crystal  symmetry  experiment  functional  result
Al5Ga6  C2/m  -  DFT (r2SCAN)  density of electronic states at εF 0.36 per eV per atom
anti-rutile Ti2N  -  formation enthalpy -397.4 kJ/mol (handbook value quoted as experimental)  DFT (r2SCAN)  formation energy per atom -1.46 eV atom⁻¹